formula; space group; method; remark; B/G; longitudinal sound velocity [km s⁻¹]; sound velocity v_T (shear mode) [km s⁻¹]; average sound speed v_avg [km s⁻¹]; T_D [K]; minimum lattice thermal conductivity [W/m·K]; observed
TlInI2; Amm2; r2SCAN+rVV10; -; 2.05; 2.21; 1.20; 1.34; 120; 0.23; -
BaZrF6; P21/c; DFT-r2SCAN; -; 2.93; 3.92; 1.90; 2.13; 262; 0.73; -
Mg2CuZn; Cmcm; DFT-r2SCAN; metallic, and in good metals electrons carry most of the heat; 1.70; 5.20; 2.98; 3.32; 388; 0.96; -
Ni6CoCr2; Fmmm; DFT-r2SCAN; metallic, and in good metals electrons carry most of the heat; 1.91; 5.92; 3.29; 3.66; 490; 1.4; -
ScPd6Bi; P4/mmm; DFT-r2SCAN; metallic, and in good metals electrons carry most of the heat; 2.65; 4.49; 2.25; 2.52; 296; 0.77; -
Ga2MnSe2S2; C2; DFT-r2SCAN; -; 1.83; 4.16; 2.34; 2.60; 270; 0.60; -
Ag5BaSe4; Immm; r2SCAN+rVV10; metallic, and in good metals electrons carry most of the heat; 3.87; 3.28; 1.44; 1.62; 167; 0.41; -
Ca3SeS2; Immm; DFT-r2SCAN; -; 1.43; 6.08; 3.66; 4.05; 417; 0.89; -
C4H12BN; P-1; r2SCAN+rVV10; -; 1.91; 4.23; 2.35; 2.62; 404; 1.3; -
Kurrol's salt KPO3; -; DFT-r2SCAN; -; 1.84; 4.57; 2.57; 2.86; 336; 0.84; -
PdZr4C2; Cmcm; DFT-r2SCAN; metallic, and in good metals electrons carry most of the heat; 1.87; 6.36; 3.55; 3.95; 463; 1.2; -
WNa4O5; P-1; DFT-r2SCAN; -; 1.45; 5.19; 3.11; 3.44; 449; 1.2; -
IrZr3; I-42m; DFT-r2SCAN; metallic, and in good metals electrons carry most of the heat; 4.59; 4.19; 1.72; 1.95; 211; 0.56; Debye temperature = 232 K (polycrystal, calorimetric, T^3 term of the low-temperature heat capacity)
Zr4ScP5; I4/mmm; DFT-r2SCAN; metallic, and in good metals electrons carry most of the heat; 1.66; 6.92; 4.00; 4.44; 499; 1.2; -
C7H5NO5; P-1; r2SCAN+rVV10; -; 2.31; 4.06; 2.13; 2.38; 335; 1.0; -
WInSr2O6; P2_1/c; r2SCAN+U; -; 2.31; 5.93; 3.10; 3.47; 436; 1.2; -